Iodine (I)'s ionization energy is 10.45 eV.

Tables give the ionization energy of xenon (Xe) as 12.13 eV.

The measured ionization energy of cesium (Cs) is 3.89 eV.

The ionization energy of barium (Ba) is 5.21 eV.